Calculated properties

In3Ga2AsBi4 (space group R3m) | HISS | computed VBM–CBM gap 0.00 eV
Fe2Se3S (space group P21) | HSE06 hybrid DFT | computed VBM–CBM gap 1.68 eV
intermetallic CaHfCu4Al2 (space group P-6m2) | HSE06 hybrid DFT | computed VBM–CBM gap 0.00 eV
Ga2Al3P3Sb2 (space group Imm2) | rSCAN | computed VBM–CBM gap 1.13 eV
SrBi2InO6 (space group R3) | r2SCAN meta-GGA | computed VBM–CBM gap 0.00 eV
sodium bismuth double tungstate (space group C2/m) | sX-LDA | computed VBM–CBM gap 3.91 eV; vs observed: NaBiW2O8 (alloy, I41/a): band gap 3.5 eV (300 K, optical transmission)
ZnBaSbH (space group P3m1) | HSE06 hybrid DFT | computed VBM–CBM gap 1.65 eV
intermetallic Ru4Ir5 (space group I4/mmm), (1 1 0) slab, 11.4 Å thick | r2SCAN+SOC | computed VBM–CBM gap 0.00 eV
lithium iron zirconium oxide (Li4FeZrO6) (space group C2) | r2SCAN+U | computed VBM–CBM gap 0.51 eV
Sr3(AsO4)2 (space group R-3m) | DD-r2SCANH with spin-orbit coupling | computed VBM–CBM gap 7.99 eV
Cs2CaCd2Se4 (space group C2/m), -2% biaxial strain in the (010) plane | DD-r2SCANH | computed VBM–CBM gap 3.13 eV
barium yttrium zirconium oxide (Ba2YZrO6) (space group C2/m) | HSE06 hybrid DFT | computed VBM–CBM gap 0.00 eV
intermetallic Mg3Pd4In2 (space group P-3m1) | HSE06 hybrid DFT | computed VBM–CBM gap 0.00 eV
barium strontium arsenide (BaSr2As2) (space group P-3m1) | r2SCAN+rVV10 | computed VBM–CBM gap 1.70 eV
Nd4CuTe5O15Cl3 (space group C2) | HSE06 hybrid DFT (remark: 4f levels left out) | computed VBM–CBM gap 2.98 eV
sodium yttrium rhodium oxide (Na3Y2RhO6) (space group C2/m) | HSE06 hybrid DFT | computed VBM–CBM gap 3.72 eV